compound  symmetry  case  experiment  method  remark  result
Sr3Ce2ThAs6  C2/m  -  -  r²SCAN+rVV10  -  mean atomic volume 28.7 Å³ per atom
Ba0.5Ca0.5TiO3/KTa0.5Sb0.5O3 on Ba0.5Ca0.5TiO3(001)  -  -  -  a dielectric-dependent hybrid+SOC  -  valence band offset (Ba0.5Ca0.5TiO3 relative to KTa0.5Sb0.5O3) 0.906 eV; calculated band gap E_g of Ba0.5Ca0.5TiO3 3.390 eV; calculated band gap E_g of KTa0.5Sb0.5O3 5.479 eV
kermesite (antimony oxysulfide)  P-1  S-on-Sb antisite defect (SSb), 2i site, fractional coordinates 0.01, 0.16, 0.13, growth regime where this defect forms most readily  -  r²SCAN+rVV10 with HSE06 band edges  -  formation energy with the Fermi level at midgap 2.15 eV
Li2Ga  Cmcm  -  -  r²SCAN  -  plasma frequency 5.38 eV; root-mean-square Fermi velocity 8.93 ×10⁵ m/s; bulk resistivity × electron mean free path 15.8 ×10⁻¹⁶ Ω m²; lowest plasma frequency ω_p 4.32 eV; largest principal plasma frequency 6.29 eV; ρλ product along the best axis 11.7 ×10⁻¹⁶ Ω m²
Zn4B6O13  I-43m  -  -  r²SCAN  -  Fröhlich coupling constant α for electrons 1.98; electron polaron binding energy E_p 175 meV; m*_pol (electron) 0.94 mₑ; hole Fröhlich coupling constant 5.28; polaron binding energy E_p (holes) 492 meV; mean LO phonon frequency ω_LO 86 meV
R-3 CaPdF6(11-20) with a Fm-3m HfC(100) overlayer  -  -  -  r²SCAN+rVV10 with HSE06 band edges  this method failed a lab check: a barrier's change between two metals on one substrate  barrier height Φ_Bn 0.63 eV; barrier height Φ_Bp 3.81 eV
GdZnPO  R-3m  -  -  r²SCAN  -  elastic constant C11 199 GPa; elastic constant C12 74.3 GPa; elastic constant C13 55.7 GPa; elastic constant C33 189 GPa; elastic constant C44 53.7 GPa; elastic constant C14 -2.7 GPa
NbV3O10  P-4m2  -  -  r²SCAN+SOC  -  a-axis Seebeck coefficient α_a (undoped, T = 900 K) -394 uV/K; intrinsic Seebeck coefficient along the c axis at 900 K 960 uV/K
Pm-3m TbMg(110)/Pm-3m Sc3InN(110)  -  -  -  r²SCAN+rVV10  -  work of separation per unit area 1.68 J/m^2; minimum interfacial distance 2.50 Å; ΔΦ (TbMg relative to Sc3InN) 0.76 eV
Li2BaGeS4  I-42m  -  -  r²SCAN  -  Ba 5p electron count per atom (filled states) 6.0; normalized first moment of the occupied Ba 5p projected density of states about the VBM -11.69 eV; Ge 4s electron count per atom (filled states) 1.2; normalized first moment of the occupied Ge 4s projected density of states about the VBM -9.56 eV; Ge 4p electron count per atom (filled states) 2.2; S 3p electron count per atom (filled states) 5.0
Sc6AuAl5  Cmmm  -  -  r²SCAN  -  DOS at E_F with SOC 0.51 per eV per atom
Pd2In3  P63/mmc  -  Pd2In3 (P-3m1): formation enthalpy = -276.2 kJ/mol (powder, 320 K, liquid-tin solution calorimetry)  rev-vdW-DF2  -  formation energy -0.34 eV/atom
CsLi4NbO5  P-1  -  -  r²SCAN  -  splitting of the top two valence bands 0.05 eV
MgCu2-type HfMo2(111) surface  -  top layer half a layer of Mo, then Hf  -  r²SCAN  -  surface energy σ 3.10 J/m^2
La3TaO7  P-1  -  -  r²SCAN  -  mean on-site force constant Φ_ii of La 199 N/m; mean on-site force constant Φ_ii of Ta 425 N/m; mean on-site force constant Φ_ii of O 161 N/m
Mo2NiPt  P2/m  superlattice, 4/4 stacking  -  GGA-PBEsol  -  formation energy -0.17 eV/atom